Experimental results

When PdF2 (rutile, P42/mnm, 6 atoms per cell) is measured, the volume of the unit cell is 81.91 Å³, or 13.65 Å³ per atom.
Researchers measured Ho4Si2S3O7 (I41/amd, 128 atoms per cell, diffraction) and found that its volume of the unit cell is 1850 Å³, or 14.45 Å³ per atom.
Researchers measured CoTeMoO6 (P21212, 18 atoms per cell, powder X-ray diffraction) and found that its volume of the unit cell is 235.8 Å³, or 13.10 Å³ per atom.
Researchers measured TaC (NaCl type, Fm-3m, Z = 4) and found that its volume of the unit cell is 88.66 Å³, or 11.08 Å³ per atom.
When Sn (beta, tetragonal, I41/amd, 4 atoms per cell) is measured, the volume of the unit cell is 108.2 Å³, or 27.05 Å³ per atom.
When ZnRh2O4 (Fd-3m, 56 atoms per cell, diffraction) is measured, the volume of the unit cell is 622.8 Å³, or 11.12 Å³ per atom.
When K2Se (antifluorite, Fm-3m, 12 atoms per cell) is measured, the volume of the unit cell is 452.3 Å³, or 37.69 Å³ per atom.
Researchers measured Fe3GaTe2 (hexagonal layered van der Waals, P63/mmc, 12 atoms per cell, single crystal, single-crystal XRD) and found that its volume of the unit cell is 232.7 Å³, or 19.39 Å³ per atom.
Researchers measured AgC3N4H6Cl (Pnma, 60 atoms per cell, 100 K, diffraction) and found that its volume of the unit cell is 669.6 Å³, or 11.16 Å³ per atom.
When NdPd2Si2 (I4/mmm, 10 atoms per cell, powder, diffraction) is measured, the volume of the unit cell is 174.7 Å³, or 17.47 Å³ per atom.
Researchers measured CsAlH8N4 (P4/n, Z = 2, diffraction) and found that its volume of the unit cell is 306.2 Å³, or 10.94 Å³ per atom.
Researchers measured Cs2Re2S5 (R-3c, hexagonal axes, Z = 18, diffraction) and found that its volume of the unit cell is 4723 Å³, or 29.16 Å³ per atom.
When KBaPO4 (Pnma, 28 atoms per cell, diffraction) is measured, the volume of the unit cell is 435.3 Å³, or 15.55 Å³ per atom.
When K3NaFeCl6 (R-3c, hexagonal axes, Z = 6, diffraction) is measured, the volume of the unit cell is 1734 Å³, or 26.28 Å³ per atom.
Researchers measured Ba3Zn2As4 (C2/m, 18 atoms per cell, 296 K, diffraction) and found that its volume of the unit cell is 505.4 Å³, or 28.08 Å³ per atom.
Researchers measured Li3Sb (α, D0_18, P63/mmc, 8 atoms per cell) and found that its volume of the unit cell is 159 Å³, or 19.88 Å³ per atom.
Researchers measured InAgS2 (Pna21, 16 atoms per cell, diffraction) and found that its volume of the unit cell is 387.5 Å³, or 24.22 Å³ per atom.
When NiF2 (P42/mnm, Z = 2, diffraction) is measured, the volume of the unit cell is 66.67 Å³, or 11.11 Å³ per atom.
When NiIr2S4 (Fd-3m, 56 atoms per cell, 295 K, powder X-ray diffraction) is measured, the volume of the unit cell is 928 Å³, or 16.57 Å³ per atom.
Researchers measured LuAuSn (MgAgAs type, F-43m, 12 atoms per cell) and found that its volume of the unit cell is 283 Å³, or 23.58 Å³ per atom.
Researchers measured Cs2SnI6 (Fm-3m, 36 atoms per cell, powder, diffraction) and found that its volume of the unit cell is 1582 Å³, or 43.95 Å³ per atom.
When Nb4GaSe8 (F-43m, Z = 4, diffraction) is measured, the volume of the unit cell is 1131 Å³, or 21.76 Å³ per atom.
When La2Hf2O7 (cubic pyrochlore, Fd-3m, Z = 8, 300 K, powder XRD Rietveld) is measured, the volume of the unit cell is 1250 Å³, or 14.21 Å³ per atom.
When GaAs (F-43m, Z = 4, single crystal, n-type, net donors 1e16 cm-3) is measured, the volume of the unit cell is 180.7 Å³, or 22.58 Å³ per atom.
Researchers measured C6H5ClN3O4 (P-1, 38 atoms per cell, 293 K, diffraction) and found that its volume of the unit cell is 418.3 Å³, or 11.01 Å³ per atom.
When Co2TiAl (L21 Heusler, Fm-3m, 16 atoms per cell, polycrystal, X-ray Debye-Scherrer) is measured, the volume of the unit cell is 199.8 Å³, or 12.49 Å³ per atom.
When LiReO4 (P-1, Z = 6, diffraction) is measured, the volume of the unit cell is 520.9 Å³, or 14.47 Å³ per atom.
Researchers measured CeAgSb2 (P4/nmm, Z = 2, single crystal, single-crystal XRD) and found that its volume of the unit cell is 204.2 Å³, or 25.53 Å³ per atom.
When UGaNi (P-62m, Z = 3, diffraction) is measured, the volume of the unit cell is 155.9 Å³, or 17.32 Å³ per atom.
Researchers measured CoTiO3 (ilmenite, R-3, hexagonal axes, Z = 6) and found that its volume of the unit cell is 309.3 Å³, or 10.31 Å³ per atom.
When YNi4Au (MgSnCu4 type, F-43m, 24 atoms per cell, X-ray powder diffraction) is measured, the volume of the unit cell is 351.7 Å³, or 14.66 Å³ per atom.
When SmH2 (Fm-3m, Z = 4) is measured, the volume of the unit cell is 154.2 Å³, or 12.85 Å³ per atom.